Simulation summary

| compound | symmetry | case | theory | remark | result | lab value |
|---|---|---|---|---|---|---|
| InNbO4 | P2/c | In vacancy, in the growth that favours it most | r2SCAN with HSE06 band edges | further charges may be stable | energy of formation for net charge -3 with the electron chemical potential at the VBM 10.39 eV | - |
| ZnAlSnSb3 | P3m1 | - | r2SCAN+rVV10 | - | atomic volume 30.4 Å^3/atom | - |
| B2 CoFe | - | - | hybrid DFT (HSE06) | without LO-TO splitting | highest Γ-point phonon frequency 275 cm⁻¹ | - |
| Mg3Au4Sn | Im-3m | - | DFT (r2SCAN) | - | mean Bader charge on magnesium atoms 1.62 e; mean Bader charge on gold atoms -1.39 e; mean Bader charge on tin atoms 0.68 e | - |
| orthorhombic RbLa2Br7 | Cmmm, No. 65 | - | r2SCAN+rVV10 | - | E_above_hull 97 meV per atom; atomization energy per atom 4.13 eV per atom; D_calc 3.85 g cm⁻³ | - |
| orthorhombic YB2C | Pmma, No. 51 | - | hybrid DFT (HSE06) | - | computed band gap Eg 0.00 eV | - |
| L12 TiPt3 | Pm-3m | holes | r2SCAN with spin–orbit coupling | The undoped crystal's own electrons and holes change the coefficient by 10 μV/K or more up to 10²¹ per cm³ at 300 K, up to 10²¹ at 600 K and up to 10²¹ at 900 K, and the second set's often at heavier doping and lower temperature too. Those values, of which some even have their sign reversed, hang on the overlap, and on giving electrons and holes the same relaxation time. HSE06 gives these bands no gap | Seebeck coefficient at room temperature and a carrier concentration of 1e+18 cm⁻³ -13 μV K⁻¹; Seebeck coefficient at room temperature and a carrier concentration of 1e+19 cm⁻³ -13 μV K⁻¹; Seebeck coefficient at room temperature and a carrier concentration of 1e+20 cm⁻³ -12 μV K⁻¹; Seebeck coefficient at room temperature and a carrier concentration of 1e+21 cm⁻³ -3 μV K⁻¹ | - |
| orthorhombic Ca2LaPt | Cmcm, No. 63 | - | DFT (r2SCAN) | - | bare plasma frequency ωpl 2.34 eV; rms band velocity at the Fermi level 2.69 ×10⁵ m/s; ρ0λ product 25.8 ×10⁻¹⁶ Ω m²; plasma frequency along the direction where it is lowest 2.04 eV; max. plasma freq. 2.53 eV; best-axis ρλ 21.6 ×10⁻¹⁶ Ω m² | - |
| tetragonal Zr2FePdBi2(001) slab | I-42d, No. 122 | outermost layer Zr2Bi2, subsurface FePd, from the bulk band edges | hybrid DFT (HSE06) | - | valence band maximum below the vacuum level 4.09 eV | - |
| triclinic C16H14N2O10 | P-1, No. 2 | - | r2SCAN+rVV10 | - | EFG Vzz (N) -10.7 ×10²¹ V/m²; (Vxx − Vyy)/Vzz at the N site 0.33; absolute value of eQV_zz/h at the nitrogen nucleus 5.28 MHz; highest zero-field quadrupole resonance frequency of the N nuclei 4.40 MHz | - |
| tetragonal MnNi2 | I4_1/amd, No. 141 | - | DFT (r2SCAN) | - | atomic volume 11.5 Å^3/atom | - |
| monoclinic CePu2I6 | C2/m, No. 12 | - | r2SCAN+rVV10 | One compound that might be among its lowest competing phases, CePu3I8 (from Alexandria, space group C2/m, with 12 atoms in its primitive cell), went uncalculated, so the energy above the hull may be too low | E_above_hull 37 meV per atom | - |
| tetragonal Zr4Au | I4/mmm, No. 139 | - | DFT (PBEsol) | - | formation energy from the elements -0.26 eV per atom | - |
| tetragonal HfIr2Zn | P4/mmm, No. 123 | - | DFT (r2SCAN) | elastically unstable | D_calc 16.9 g cm⁻³ | - |
| hexagonal InB2 | P6/mmm, No. 191 | - | hybrid DFT (HSE06) | - | computed band gap Eg 0.00 eV | - |
| triclinic Ba3Si2B6O16 | P-1, No. 2 | T = 300 K | DFT (r2SCAN) | - | lattice thermal conductivity along the a axis within a single 100 nm grain 3.7 W m-1 K-1; b-axis lattice thermal conductivity of a single 100 nm grain 1.5 W m-1 K-1; κL along c in a single 100 nm grain 3.1 W m-1 K-1 | - |
| trigonal Li14Tc2N9 | P-3, No. 147 | - | DFT (r2SCAN) | - | computed E_CBM − E_VBM in the gapped spin channel 1.77 eV | - |
| rhombohedral InAlO3 | R32, No. 155 | - | DFT (r2SCAN) | - | atomic volume 10.5 Å^3/atom | - |
| triclinic C20H18CdN2O10 | P-1, No. 2 | - | r2SCAN+rVV10 shifted to the HSE06 gap | - | RI at 589 nm (vibration direction 26° from b) 1.67; n (λ = 589 nm, E at 14° to c) 1.82; n(589 nm) at 31° from the a axis 1.96 | - |
| orthorhombic TiTa2Ge6 | C222, No. 21 | - | DFT (r2SCAN) | - | bulk modulus B0 152 GPa | - |
| monoclinic PdBi | P2_1/c, No. 14 | - | DFT (r2SCAN) | - | modulus of rigidity (G) 24.9 GPa; Young's modulus 68.9 GPa; ν 0.38; D_calc 12.2 g cm⁻³; inverse volume compressibility 98.0 GPa; A^U 0.44 | PdBi (sobolevskite, P63/mmc): density = 11.88 g/cm³ (X-ray density) |
| tetragonal Hg3BeTe4 | I-42m, No. 121 | holes | r2SCAN with spin–orbit coupling | The undoped crystal's own electrons and holes change the coefficient by 10 μV/K or more up to 10¹⁹ per cm³ at 600 K and up to 10¹⁹ at 900 K, and the second set's often at heavier doping and lower temperature too. Those values, of which some even have their sign reversed, hang on the gap, and on giving electrons and holes the same relaxation time. r2SCAN usually makes a gap too narrow. HSE06 gives these bands a gap of 0.60 eV | Seebeck coefficient at room temperature and a carrier concentration of 1e+18 cm⁻³ 386 μV K⁻¹; Seebeck coefficient at room temperature and a carrier concentration of 1e+19 cm⁻³ 223 μV K⁻¹; Seebeck coefficient at room temperature and a carrier concentration of 1e+20 cm⁻³ 95 μV K⁻¹; Seebeck coefficient at room temperature and a carrier concentration of 1e+21 cm⁻³ 27 μV K⁻¹ | - |
| tetragonal Sr3GeO5 | P4/ncc, No. 130 | Eu atom occupying a Sr lattice site, Wyckoff position 4c at (0.25, 0.25, -0.01) | r2SCAN with HSE06 band edges | - | ZPL (h⁺ capture at q = 0) 2.59 eV | - |
| TmZn12 | I4/mmm | - | DFT (r2SCAN) | metallic, and in good metals electrons carry most of the heat | electronic contribution to the thermal conductivity at room temperature (Wiedemann–Franz law) 73 W m-1 K-1; bulk-to-shear modulus ratio 1.56; speed of longitudinal sound waves 4.69 km/s; transverse sound velocity 2.76 km/s; average speed of sound 3.06 km/s; Debye temperature TD 369 K; minimum lattice thermal conductivity 0.94 W m-1 K-1 | - |